Simulation summary

| Crystal | Space group | System | Method | Remark | Result | measured |
|---|---|---|---|---|---|---|
| Li2Cd2O3 | R-3m | temperature: 300 | r²SCAN | - | lattice thermal conductivity along c at 300 K by the Boltzmann equation in r2SCAN 4.27 W/(m K) | - |
| SrMgTi2N4 | P4mm | - | r²SCAN | doubtful | electron effective mass 0.32 m_e | - |
| Cd2PtI8 | C2/m | - | r²SCAN+rVV10 | - | field gradient Vzz (Cd) 7.22 ×10²¹ V/m²; field gradient's asymmetry (Cd) 0.33 | - |
| SrAl2S4 | I422 | - | r²SCAN | - | shear modulus 25.4 GPa; Young's modulus 62.8 GPa; Poisson ratio 0.24; density 2.71 g/cm³; hydrostatic bulk modulus 38.1 GPa; universal anisotropy index 0.67 | - |
| alpha-Pt2Si | - | under biaxial strain of -2.4% in the (100) plane | r²SCAN | - | volume 15.2 Å³/atom | unstrained Pt2Si (I4/mmm): volume = 15.49 Å³/atom (diffraction) |
| Ca2Ni7 | R-3m | - | r²SCAN | - | ratio of the second-greatest to the greatest of the three principal plasma energies 1; share of sunlight that a flat surface absorbs 37 %; transmittance of daylight through a film 200 nm thick 0.00 %; plasmonic quality −ε1/ε2 at 555 nm 0.43; reflectance at 555 nm 60 %; contrast of the reflectance between polarisations at 555 nm 7 points | - |
| huntite-type YbAl3(BO3)4 | - | - | r²SCAN | - | mean Bader basin volume (Yb) 12.4 Å³; mean Bader basin volume (Al) 3.2 Å³; mean Bader basin volume (B) 1.4 Å³; mean Bader basin volume (O) 12.6 Å³ | - |
| KCrP2S7 | C2 | (001) surface, ending in half a plane of K over S, from the bulk band edges | r²SCAN | - | surface electron affinity 3.05 eV | - |
| Mn6SiGe2 | P-62m | - | MACE-MPA-0 (machine-learned potential) | doubtful: it relaxed to a cell whose proportions differ from the given one's by over 8% | volume 13.0 Å³/atom | - |
| AsSBr | P21/c | - | r²SCAN+rVV10 shifted to the HSE06 gap | - | refractive index at long wavelengths 2.51; electronic permittivity 6.30; refractive index at 589 nm 2.69; birefringence at long wavelengths 0.289; birefringence at 589 nm 0.359; Abbe number 11 | - |
| ScCoGa2 | Cmcm | - | r²SCAN | - | states at the Fermi level 0.72 per eV per atom | - |
| HfTa2Ru3 | Cmmm | - | r²SCAN | - | calculated band gap with spin-orbit coupling 0.00 eV | - |
| Zn3Ta2Se3 | Pmc21 | wavelength: 555, thickness: 200 | r²SCAN, from the optical spectrum | - | plasma energy of the free electrons 1.85 eV | - |
| Rb3Li2AuF9 | P-3m1 | - | HSE06 | - | calculated least direct gap 2.07 eV; calculated band gap with spin-orbit coupling 2.03 eV | - |
| Sc4C3 | I-43d | - | strained cells' levels (r²SCAN, without spin-orbit coupling) | - | holes' deformation potential 0.4 eV | - |
| antiperovskite Sr3SbN | Pm-3m | electrons | r²SCAN with spin–orbit coupling | The undoped crystal's own electrons and holes change the coefficient by 10 μV/K or more up to 10¹⁸ per cm³ at 600 K and up to 10¹⁹ at 900 K, and the second set's often at heavier doping and lower temperature too. Those values hang on the gap, and on giving electrons and holes the same relaxation time. r2SCAN usually makes a gap too narrow. HSE06 gives these bands a gap of 0.86 eV | highest power factor over relaxation time (300 K) 4.8 ×10¹⁰ W/(m K² s); highest power factor over relaxation time (600 K) 13 ×10¹⁰ W/(m K² s); highest power factor over relaxation time (900 K) 24 ×10¹⁰ W/(m K² s) | - |
| P42/nmc ZrO2(101) on Imma SiB3(110) | - | - | r²SCAN+rVV10 | - | work of separation 1.79 J/m²; shortest distance across 1.42 Å; interface dipole -0.66 eV | - |
| SrPd4Sb2 | P42/mnm | - | r²SCAN, with independent particles | - | film's extinction coefficient k at 365 nm 1.87; film's refractive index n at 365 nm 1.71 | - |
| KTl3V2O7 | P3 | - | HSE06 | - | calculated least direct gap 3.25 eV; calculated band gap with spin-orbit coupling 3.00 eV | - |
| Sc2S3 | Fddd | under biaxial strain of +1.2% in the (001) plane | DD-PBE0 | - | calculated band gap 1.97 eV | Sc2S3 (Fddd): optical gap = 2.53 eV (at an unstated temperature, by diffuse reflectance, on a powder) |
| Mn3Ge | Pmmn | - | r²SCAN | - | absorption of a small sphere in water (400 to 700 nm) 13 μm²/μm³; absorption of a small sphere in water (700 to 1350 nm) 5.0 μm²/μm³ | - |
| Mg2FeAsO6 | R3 | - | r²SCAN+U | - | nearest neighbours (As–O) 1.81 Å; nearest neighbours (Fe–O) 1.94 Å; nearest neighbours (Mg–O) 2.02 Å | - |
| B10O9N4 | Amm2 | - | r²SCAN | - | shear modulus 39 GPa; Young's modulus 91 GPa | - |
| dicobalt silicide (101)/zinc silicate (21-31) | - | - | r²SCAN+rVV10 | - | shortest distance across 1.72 Å; interface dipole 0.11 eV | - |
| pyrite-type ZnSe2 | Pa-3 | temperature: 600, bands: hse06, carriers: electrons, doping: 19 | r²SCAN's bands fitted to HSE06's (with spin-orbit coupling) | - | band gap of the bands used, in HSE06 with spin-orbit coupling 1.65 eV | - |
| La3Rh7Ir2 | R-3m | - | r²SCAN | - | mean Bader basin volume (La) 19.7 Å³; mean Bader basin volume (Rh) 17.7 Å³; mean Bader basin volume (Ir) 17.7 Å³ | - |
| a-(PbO)0.4(TeO2)0.6 | - | - | r²SCAN+rVV10 | a learned potential made the glass | density 6.66 g/cm³ | - |
| Sr2MgH2O2 | I4/mmm | - | HSE06 | - | formation energy -1.78 eV/atom | - |
| C14H18Br2N2Pd | P-1 | - | r²SCAN+rVV10 | - | energy above hull 140 meV/atom; cohesive energy 4.65 eV/atom; density 2.17 g/cm³ | - |
| LaNiSi | I41md | - | r²SCAN | - | reflectance (450 nm) 40 %; reflectance (550 nm) 49 %; reflectance (633 nm) 57 %; reflectance (650 nm) 57 % | - |
| Al4AsSbBi2 | P2/m | at 2 GPa | N12 | - | volume 21.6 Å³/atom | - |
| NaNCO | Cmcm | - | MS0 | doubtful: it includes the strain energy of another functional's geometry | formation energy -0.20 eV/atom | - |